Computed values

When a C2/c PrNbO4(010)/Fd-3m Si(110) junction, fit 2 is calculated with r2SCAN+rVV10 with HSE06 band edges (remark: 4f levels left out), the barrier height for holes going from PrNbO4 to Si is -3.85 eV and the barrier height for electrons going from Si to PrNbO4 is 0.277 eV.
We ran DFT-r2SCAN on trigonal BaCa2MgCd5AsP5 (P3m1) and found that its crystal density is 4.85 g/cm3, its energy relative to competing phases is 12 meV atom⁻¹ and its atomisation energy per atom is 3.01 eV/atom.
When C on O's site in Sr3GeO5 (P4/ncc) (site 16g at 0.08 0.66 0.4) is calculated with r2SCAN with HSE06 band edges, the unpaired-spin count for q = +4 is 0.00, the unpaired-spin count for q = +2 is 0.00, the unpaired-spin count for q = +1 is 1, the unpaired-spin count for q = 0 is 0.00, the unpaired-spin count for q = -1 is 1 and the unpaired-spin count for q = -2 is 0.00.
When tetragonal Mn7SiO12 (I4_1/acd) is calculated with DFT-PBE (remark: in its own antiferromagnetic order), the total magnetic moment per atom is 0.00 Bohr magnetons per atom.
When tetragonal LaNi4Cu8 (I4/mmm) is calculated with DFT-r2SCAN, the main component V_zz of the EFG tensor at La is 2.02 ×10²¹ V/m², the La quadrupolar asymmetry parameter η_Q is 0.00, the absolute value of the nuclear quadrupole coupling constant of lanthanum is 10.1 MHz, the maximum lanthanum nuclear quadrupole resonance (NQR) frequency is 2.16 MHz, the main component V_zz of the EFG tensor at Ni is 2.95 ×10²¹ V/m² and the Ni quadrupolar asymmetry parameter η_Q is 0.99.
We ran DFT-HSE06 on TiMo5Ir2 (P-4m2) (remark: doubtful: it includes the strain energy of another functional's geometry) and found that its formation enthalpy is -0.23 eV/atom.
We ran r2SCAN+U on rhombohedral TlV(SO4)2 (R-3) and found that its volume is 14.0 Å^3/atom.
We ran DFT-PBEsol on a (0001) film of Ti4In3 (t_film ≈ 12 Å, surface ∥ parent {0001}_hex, Ga replacing the outermost In) and found that its density of states N(E) averaged over approximately E_F ± 0.2 eV is 1.159 states/eV per atom, its spin polarisation in the vicinity of the Fermi level is 9.85 % and its largest single-site spin moment (m_max) is 0.646 μ_B.
We ran r2SCAN+U on Li4CoSiO6 (C2) and found that its main component V_zz of the EFG tensor at Co is -17.1 ×10²¹ V/m², its Co quadrupolar asymmetry parameter η_Q is 0.20, its absolute value of the nuclear quadrupole coupling constant of cobalt is 174 MHz, its maximum cobalt nuclear quadrupole resonance (NQR) frequency is 37.1 MHz, its main component V_zz of the EFG tensor at Si is 0.69 ×10²¹ V/m² and its Si quadrupolar asymmetry parameter η_Q is 0.05.
When monoclinic KCrP2Se7 (C2) is calculated with r2SCAN+rVV10 shifted to the HSE06 gap, the theoretical absorption onset relative to the band gap is 0.10 eV, the direct absorption onset at α = 10 μm⁻¹ is 2.70 eV, the α at 589 nm (direct transitions only) is 0.00 per μm and the η_max of an ideal 0.5 μm thick solar cell (direct transitions only) is 13.8 %.
We ran r2SCAN+rVV10 on trigonal Ca3Mg2Cu2Sb4 (P-3m1) (T = 600 K) and found that its κ-weighted median phonon group velocity for transport along the least conductive direction is 1.8 km s⁻¹ and its median τ of heat-carrying phonons along the direction of lowest κ is 7.2 ps.
When trigonal SnPtS3Te (P3m1) is calculated with TPSS, the density of states N(E) averaged over approximately E_F ± 0.2 eV is 0.244 states/eV per atom.
We ran vdW-DF3-opt1 on Pb2GeSn (P3m1) and found that its volume is 35.0 Å^3/atom.
We ran HSE06 + spin-orbit coupling on electrons in orthorhombic BaTiO3 (Amm2) and found that its Seebeck coefficient S at T = 600 K and doping concentration 1e+18 cm⁻³ is -655 μV/K, its Seebeck coefficient S at T = 600 K and doping concentration 1e+19 cm⁻³ is -459 μV/K, its Seebeck coefficient S at T = 600 K and doping concentration 1e+20 cm⁻³ is -278 μV/K and its Seebeck coefficient S at T = 600 K and doping concentration 1e+21 cm⁻³ is -151 μV/K.
We ran DFT-PBEsol on orthorhombic Ag3Cu (Pmmn) and found that its volume is 15.4 Å^3/atom.
We ran DFT-r2SCAN on tetragonal Au4GaSnSb2 (I4/mmm) and found that its occupation n_5s per Sn atom is 1.7, its occupied Sn 5s band centre relative to E_F is -7.04 eV, its occupation n_5p per Sn atom is 2.5, its occupied Sn 5p band centre relative to E_F is -3.34 eV, its occupation n_5s per Sb atom is 1.8 and its occupied Sb 5s band centre relative to E_F is -9.33 eV.
When triclinic Ca2V2O7 (P-1) (under biaxial strain of +2% in the (001) plane) is calculated with DFT-r2SCAN, the lattice parameter along the a axis is 6.795 Å, the b-axis length is 7.082 Å, the c lattice constant is 6.997 Å, the crystal density is 3.292 g/cm3, the nearest-neighbor distance averaged over all atoms is 1.830 Å and the shortest bond length from O to its first coordination sphere is 1.661 Å. In experiments on Ca2V2O7 (P-1), a = 6.667, b = 6.92, c = 7.016 Å (X-ray diffraction, on the paper's own axes).
We ran DFT-r2SCAN on monoclinic Ti2Mo4In3C3 (C2/c) and found that its orbital-resolved DOS at E_F for Ti 3d (eV⁻¹ per Ti atom) is 0.57, its orbital-resolved DOS at E_F for Mo 4d (eV⁻¹ per Mo atom) is 0.88, its orbital-resolved DOS at E_F for In 5s (eV⁻¹ per In atom) is 0.052, its orbital-resolved DOS at E_F for In 5p (eV⁻¹ per In atom) is 0.14 and its orbital-resolved DOS at E_F for C 2p (eV⁻¹ per C atom) is 0.10.
When Ti2WAu (P4/mmm) is calculated with DFT-r2SCAN, the plasma energy ħω_p is 4.45 eV, the root-mean-square Fermi velocity is 3.91 ×10⁵ m/s, the ρλ is 10.3 ×10⁻¹⁶ Ω m², the minimum plasma energy ħω_p is 3.90 eV, the highest plasma frequency ω_p in any direction is 4.70 eV and the resistivity–mean free path product along the best axis is 9.54 ×10⁻¹⁶ Ω m².
We ran r2SCAN+rVV10 on monoclinic KPb2Cl5 (P2_1/c) and found that its energy separation between the two highest valence bands is 0.05 eV.
When rhombohedral RbInSiO4 (R-3) is calculated with r2SCANh, the total magnetic moment per atom is 0.00 Bohr magnetons per atom.
When O vacancy in Mg5(BO3)3F (Pnma) (site 8d at 0.01 0.14 0.81, in the growth that favours it most) is calculated with r2SCAN with HSE06 band edges (remark: further charges may be stable), the ΔE_f(q = +2) with the Fermi energy at the VBM is -5.13 eV, the ΔE_f(q = +1) with the Fermi energy at the VBM is -1.08 eV, the ΔE_f(q = 0) with the Fermi energy at the VBM is 2.42 eV, the ΔE_f(q = -1) with the Fermi energy at the VBM is 9.30 eV and the ΔE_f(q = -2) with the Fermi energy at the VBM is 16.58 eV.
We ran r2SCAN+rVV10 and r2SCAN on MgCd3Te4 (P-43m) and found that its highest electromechanical coupling k² in the thickness-shear mode is 0.7 %, its thin-film piezo coefficient e31f (max.) is 0.12 C/m2 and its largest piezoelectric energy harvesting (PEH) figure of merit is 0.2 GPa.
When tetragonal Zr3NiRu2 (P4/mmm) is calculated with DFT-r2SCAN, the volume is 17.0 Å^3/atom.